Compound, Symmetry, System, measured, Method, Remark, Result
AcSF, P4/nmm, "Fe incorporated on the Ac sublattice, under the most favorable growth conditions for the defect", -, r²SCAN with HSE06 band edges, -, formation energy ΔEf with the Fermi level at the center of the bandgap 2.08 eV
Mg2CrN3, Cmc21, -, -, r²SCAN shifted to the HSE06 gap, -, calculated absorption onset relative to the band gap 0.05 eV; energy at which direct absorption first reaches 10 per micrometre 2.23 eV; absorption coefficient at 589 nm from direct transitions 6.7 per μm; limiting efficiency of a 0.5-micrometre-thick solar cell based on the direct absorption spectrum 26.5 %
La3Cu4Al4, I-43m, -, -, r2SCAN meta-GGA, -, E_form -0.35 eV atom⁻¹
zincblende AlP, F-43m, -, bulk modulus = 95 GPa, vdW-DF3-opt2, -, compression modulus 85 GPa
FeZnGe4, I4/mcm, -, -, r2SCAN meta-GGA, -, Vzz at the Ge nucleus 4.99 ×10²¹ V/m²; quadrupole asymmetry parameter for germanium 0.84; magnitude of CQ(Ge) 23.7 MHz; highest-frequency Ge NQR line 3.71 MHz
CaIr4B4, P42/nmc, -, -, r2SCAN meta-GGA, -, number of 5d electrons per iridium atom in filled states 7.9; band center ε_5d − EF of occupied Ir states -3.98 eV; number of 2p electrons per boron atom in filled states 2.6; band center ε_2p − EF of occupied B states -5.38 eV
Pb2Cd2S3Te, Amm2, -, -, PET-MAD-S 1.6 (machine-learned potential), -, E_form -0.57 eV atom⁻¹
KNa2YSi6O15, Imma, at 600 kelvin, -, r2SCAN meta-GGA, -, intragrain lattice thermal conductivity along a for a grain size of 100 nm 1.2 W m-1 K-1; grain-interior phonon thermal conductivity parallel to b at 100 nm grain size 1.2 W m-1 K-1; κL along c in a single 100 nm grain 0.93 W m-1 K-1
Rb3LiS2, Ibam, -, -, r²SCAN+rVV10, -, E_hull 69 meV atom⁻¹; crystal binding energy relative to isolated atoms 2.96 eV atom⁻¹; crystallographic density Dx 3.02 g/cm3
La3NiIr2Zn3, P-62m, "(10-10) surface, ending in half a plane of Zn over Ir", -, r2SCAN meta-GGA, -, work function φ 3.40 eV
TbPO4, I41/amd, -, "highest zone-centre phonon = 1048 cm⁻¹ (295 K, micro-Raman)", "PBEsol, harmonic, on the crystal relaxed again in that", without LO-TO splitting, top zone-centre optical mode 1035 1/cm
Rb3YCl6, R-3, -, -, DFT-LDA, doubtful, directional harmonic mean hole mass ⟨1/mh*⟩⁻¹ 3.838 mₑ